## Al2CuPd2Y3Mg (space group Amm2), neutral Mg_Al, 36-atom cell, from the pure elements
PBEsol results
defect formation energy: 0.70 eV

## Hg5SeTe4 (space group I-4)
PET-OMAD-S (machine-learned potential) results
bulk modulus: 41 GPa

## PuRb3Cl7 (space group Cm)
r2SCAN+rVV10 results
hole mass (at 2° from the normal to the ab plane): 1.5 m_e
hole mass (along b): 7.9 m_e

## GaVHf (space group P4/nmm)
r2SCAN results
energy of formation: -0.42 eV/atom

## tetragonal chalcocite (Cu2S), Li_i, in the growth that favours it most
r2SCAN with HSE06 band edges results
formation energy with Fermi level at valence band top (charge +1): 0.42 eV
formation energy with Fermi level at valence band top (charge 0): 2.13 eV
formation energy with Fermi level at valence band top (charge -1): 4.04 eV

## RuCdBa3O6 (space group R-3c)
HSE06 results
calculated band gap: 1.77 eV

## ZrMo2C2 (space group Immm)
HSE06 results
calculated band gap: 0.00 eV

## AgScW2O8 (space group P1)
r2SCAN results
field gradient Vzz (Ag): -7.69 ×10²¹ V/m²
field gradient's asymmetry (Ag): 0.55
field gradient Vzz (Sc): -4.59 ×10²¹ V/m²
field gradient's asymmetry (Sc): 0.97
quadrupole coupling size (Sc): 24.4 MHz
highest NQR line (Sc): 4.71 MHz

## Ag7SbTe6 (space group R3)
r2SCAN+rVV10 results
states at the Fermi level per eV per atom of its element (Ag 4d): 0.16
states at the Fermi level per eV per atom of its element (Sb 5s): 0.21
states at the Fermi level per eV per atom of its element (Sb 5p): 0.14
states at the Fermi level per eV per atom of its element (Te 5s): 0.010
states at the Fermi level per eV per atom of its element (Te 5p): 0.90

## Sn4Mn8Nb3Ta (100) (space group Pm-3m)
PBEsol results
surface energy: 2.04 J/m2

## MoErO4Cl (space group C2/m), V_O, site 4i at 0.46 0 0.2, in the growth that favours it most
r2SCAN with HSE06 band edges results
remark: further charges may be stable
formation energy with Fermi level at valence band top (charge +2): -2.55 eV
formation energy with Fermi level at valence band top (charge +1): -0.17 eV
formation energy with Fermi level at valence band top (charge 0): 2.96 eV

## EuRuSn3 (space group Pm-3n)
r2SCAN results
sizes of spin moments (with spin-orbit coupling, Ru): 0.15 μB
net spin moment (with spin-orbit coupling): 6.68 μB per formula unit

## Rh6Mo3V (space group P21/m)
r2SCAN results
field gradient Vzz (V): 0.83 ×10²¹ V/m²
field gradient's asymmetry (V): 0.71
quadrupole coupling size (V): 1.05 MHz
highest NQR line (V): 0.212 MHz

## Zn2Mg4Ca (space group P42/mnm)
r2SCAN+rVV10 results
density: 2.88 g/cm³
energy above competing phases: 24 meV/atom
cohesive energy: 1.95 eV/atom
states at Fermi level: 0.55 per eV per atom

## Sc8C4N (space group R-3m), P_N, 1 in 4
HSE06 results
remark: doubtful: the average over energy may be far from the value at the Fermi level itself, and can even change the other way
density of states within about 0.4 eV of the Fermi level: 0.362 states/eV per atom

## LaCuMg (space group P-62m)
HSE06 results
energy of formation: 0.03 eV/atom

## AlRhRuV (space group F-43m)
r2SCAN results
states at the Fermi level: 0.93 per eV per atom

## Rh3HfB (space group Pm-3m), holes
r2SCAN + spin-orbit coupling results
remark: The undoped crystal's own electrons and holes change the coefficient by 10 μV/K or more up to 10²⁰ per cm³ at 300 K, up to 10²¹ at 600 K and up to 10²¹ at 900 K, and the second set's often at heavier doping and lower temperature too. Those values, of which some even have their sign reversed, hang on the gap, and on giving electrons and holes the same relaxation time. r2SCAN usually makes a gap too narrow. HSE06 gives these bands a gap of 0.11 eV
Seebeck coefficient at 600 K (doping 1e+18 per cm³): -12 μV/K
Seebeck coefficient at 600 K (doping 1e+19 per cm³): -2 μV/K
Seebeck coefficient at 600 K (doping 1e+20 per cm³): 102 μV/K
Seebeck coefficient at 600 K (doping 1e+21 per cm³): 176 μV/K

## AlBe8Mn16Si23 (space group P4mm), double counting: fixed, bands: r2scan, kelvin: 600
r2SCAN+DMFT at 600 K with a fixed double counting, paramagnetic results
paramagnet's gap by DMFT: 0.0 eV
mass enhancement by DMFT: 1.26
electronic heat capacity coefficient γ by DMFT, per formula unit: 45.8 mJ/(mol K²)
paramagnet's largest lasting local moment along one axis by DMFT: 0.17 μB
largest instantaneous local moment along one axis by DMFT: 1.68 μB

## Ta2MgO6 (space group P321)
r2SCAN results
vibrational free energy (50 K): 73 meV/atom
vibrational free energy (100 K): 72 meV/atom
vibrational free energy (200 K): 64 meV/atom
vibrational free energy (298 K): 50 meV/atom
vibrational free energy (600 K): -28 meV/atom
vibrational free energy (1000 K): -186 meV/atom

## Sr2Mg(BO3)2 (space group C2/m)
r2SCAN+rVV10 results
energy of formation: -3.11 eV/atom

## MgGeN2 (space group P3m1), -1% uniaxial strain along [0001]
PBE0 results
calculated smallest direct gap: 2.185 eV
lab value: MgGeN2 (Pna21): band gap 4.28 eV (film, optical transmittance)

## Sr5Ca3Te8 (space group R-3m)
r2SCAN+rVV10 results
electron density of states mass: 0.74 m_e
effective density of conduction states at 300 K: 1.6e+19 per cm³
distance to the next conduction band: 0.01 eV
hole mass: 0.64 m_e
hole density of states mass: 1.1 m_e
effective density of valence states at 300 K: 2.9e+19 per cm³

## ZnBa (space group R-3m)
r2SCAN+rVV10 results
cohesive energy: 2.14 eV/atom
density: 4.33 g/cm³